Simulation summary

CuAu-type NaBi was studied in DFT (LDA), where its volume per atom equals 26.6 Å³ per atom.
Within G₀W₀@r2SCAN, LiNbCl6 (R-3) (start: r²SCAN) is found to have a minimum direct band gap E_g (G0W0 on r2SCAN) of 4.12 eV and a difference between the direct and fundamental band gaps (G0W0 from r2SCAN) of 0.10 eV.
PaP3 (P63/mmc, hexagonal) was studied in DFT-r2SCAN, where its crystallographic density D_x equals 7.29 g/cc, its E_coh per atom equals 4.90 eV per atom and its N(E_F) equals 0.335 per eV per atom.
Within the learned potential PET-MAD, at its own relaxed structure and not DFT's, SrIrSn (P-62m, hexagonal) is found to have an equilibrium volume predicted by a machine-learned interatomic potential of 23.21 Å³ per atom, a formation energy from a machine learning potential at its own optimized geometries of -0.503 eV per atom and a formation energy with respect to competing phases, with relaxations and energies from the same ML interatomic potential of 100 meV atom⁻¹.
Within DFT-r2SCAN, MgBe4B3 (P4/mmm, tetragonal) is found to have a net magnetization of 0.00 μB per atom.
ScTiN2 (P63/mmc) was studied in DFT-r2SCAN, where its E_form equals -1.97 eV per atom.
Within DFT-PBEsol, PaCo3B2 (P6/mmm, hexagonal) is found to have a bulk modulus of 262 GPa.
In the lab, CsMnF4 (P4/n) shows an ordered moment of 4 μB (for Mn, 2.2 K, neutron powder diffraction). Within r2SCAN+U+rVV10, CsMnF4 (P4/mbm) (remark: the magnetic order is undecided) is found to have a maximum on-site magnetic moment of 3.29 μ_B, a net magnetization of 0.47 T and an energy of the lowest non-ferromagnetic order relative to the ferromagnetic state of 0.0 meV per magnetic atom.